compound, space group, case, lab value, method, result
Cd3ZnSe3Te, Cm, -, -, PBEsol, min. optical phonon freq. at Γ (imag. as negative) 28.54 cm⁻¹
Ga5AlN4Sb2, Pmm2, -, -, MACE-MPA-0 (machine-learned potential), min. optical phonon freq. at Γ (imag. as negative) -239.9 cm⁻¹
Sr2LaTaO6, R-3, -, -, r2SCAN, min. optical phonon freq. at Γ (imag. as negative) 73.06 cm⁻¹
gallium arsenide, -, strained +2.25% in shear between [001] and [110], -, AM05, min. optical phonon freq. at Γ (imag. as negative) 264.5 cm⁻¹
TiVMo2O6, R3, +2.4% biaxial strain in the (0001) plane, -, PET-OMat-S (machine-learned potential), min. optical phonon freq. at Γ (imag. as negative) 163.7 cm⁻¹
Mg4Zn4S5Se3, R3m, -, -, r2SCAN, "min. optical phonon freq. at Γ (imag. as negative) 27.02 cm⁻¹; average lattice thermal conductivity at room temperature 10.59 W/mK; κL (⊥ c, 300 K) 12.59 W/mK; lattice thermal conductivity κL along c at room temperature 6.599 W/mK; directionally averaged lattice thermal conductivity at room temperature without isotope scattering 11.12 W/mK"
InGa5P4As2, P3m1, -, -, HSE06, min. optical phonon freq. at Γ (imag. as negative) 39.45 cm⁻¹
Sc2AlN3, C2/m, -, -, HSE06, min. optical phonon freq. at Γ (imag. as negative) 113.1 cm⁻¹
trigonal yttrium oxysulfide, -, -, -, PBEsol, min. optical phonon freq. at Γ (imag. as negative) 141.1 cm⁻¹
MgCuIn, F-43m, -, -, r2SCAN, min. optical phonon freq. at Γ (imag. as negative) 152.9 cm⁻¹; electron-phonon coupling constant λ 0.312; electron mean free path (EMFP) at room temperature 18.82 nm
In2GaAl2As5, Imm2, -, -, r2SCAN, min. optical phonon freq. at Γ (imag. as negative) 49.54 cm⁻¹; average lattice thermal conductivity at room temperature 19.61 W/mK; directionally averaged lattice thermal conductivity at room temperature without isotope scattering 19.70 W/mK
CsNaHgTe2, I-4m2, -, -, PBEsol, min. optical phonon freq. at Γ (imag. as negative) 43.93 cm⁻¹
cooperite (platinum(II) sulfide), -, P = 6 GPa, -, PBEsol, min. optical phonon freq. at Γ (imag. as negative) 108.3 cm⁻¹
HfZr2S2Se4, P3m1, P = 6 GPa, -, MACE-MPA-0+D3(BJ) (machine-learned potential), min. optical phonon freq. at Γ (imag. as negative) 32.89 cm⁻¹
IrPtSn4, P4/mmm, +0.8% isotropic strain within the (001) plane, -, PET-OMat-S (machine-learned potential), min. optical phonon freq. at Γ (imag. as negative) 74.14 cm⁻¹
1T-titanium disulfide, -, uniaxial [11-20] strain of -1%, -, rVV10, min. optical phonon freq. at Γ (imag. as negative) 112.9 cm⁻¹
HfNi2Cu, I4/mmm, -, -, HSE06, min. optical phonon freq. at Γ (imag. as negative) 130.3 cm⁻¹
Al3As2Sb, I-4m2, P = 6 GPa, -, PBEsol, "min. optical phonon freq. at Γ (imag. as negative) 54.04 cm⁻¹; average lattice thermal conductivity at room temperature 21.39 W/mK; κL (⊥ c, 300 K) 24.59 W/mK; directionally averaged lattice thermal conductivity at room temperature without isotope scattering 21.56 W/mK"
Hf4GeC2P, P-6m2, -, -, PET-OMAD-S (machine-learned potential), min. optical phonon freq. at Γ (imag. as negative) 71.98 cm⁻¹
Al2GaN3, R3, -, "Al2GaN3 (alloy, P63mc): refractive index = 2.174 (film, in the basal plane, prism coupling at 632.8 nm)", r2SCAN, "min. optical phonon freq. at Γ (imag. as negative) 186.4 cm⁻¹; one-third of the trace of the high-frequency dielectric tensor 4.567; n_avg (long-wavelength limit, mean over directions) 2.137; refractive index difference ne − no 0.037"
MgMnCo2, P4/mmm, -1.5% isotropic strain within the (001) plane, -, PET-OMat-S (machine-learned potential), min. optical phonon freq. at Γ (imag. as negative) 192.3 cm⁻¹
In2GaAlP3Bi, Cm, -, -, LDA, min. optical phonon freq. at Γ (imag. as negative) 50.48 cm⁻¹
xenon difluoride, I4/mmm, P = 4 GPa, -, rVV10, min. optical phonon freq. at Γ (imag. as negative) 171.4 cm⁻¹
Cu3Au-type MnNi3, -, +1.6% isotropic strain within the (001) plane, -, MACE-MPA-0 (machine-learned potential), min. optical phonon freq. at Γ (imag. as negative) 179.4 cm⁻¹
Ba2Ca2As2O, I4/mmm, -, -, r2SCAN, "min. optical phonon freq. at Γ (imag. as negative) 68.76 cm⁻¹; average lattice thermal conductivity at room temperature 3.481 W/mK; κL (⊥ c, 300 K) 4.292 W/mK; directionally averaged lattice thermal conductivity at room temperature without isotope scattering 3.506 W/mK"
Ag3Ga2, P-3m1, -, -, PBEsol, min. optical phonon freq. at Γ (imag. as negative) 57.83 cm⁻¹
ScAgCuAl, F-43m, -, -, LDA, min. optical phonon freq. at Γ (imag. as negative) 108.5 cm⁻¹
PtNi3O6, R3, -, -, PBEsol, min. optical phonon freq. at Γ (imag. as negative) 178.6 cm⁻¹
Hg5Se2Te3, R3m, -, -, Stillinger-Weber (force field), min. optical phonon freq. at Γ (imag. as negative) 22.62 cm⁻¹
titanium monoselenide, P63/mmc, uniaxial [0001] strain of -1%, -, HSE06, min. optical phonon freq. at Γ (imag. as negative) 179.1 cm⁻¹
LaZnIn2, P4/mmm, -, -, PET-OMat-S (machine-learned potential), min. optical phonon freq. at Γ (imag. as negative) 41.39 cm⁻¹
Al2WO6, P-31m, "-3.6% biaxial strain in the (0001) plane, other dimensions held", -, r2SCAN+D3(BJ)-ATM, "min. optical phonon freq. at Γ (imag. as negative) 286.1 cm⁻¹; one-third of the trace of the high-frequency dielectric tensor 4.745; n_avg (long-wavelength limit, mean over directions) 2.178; refractive index difference ne − no 0.159"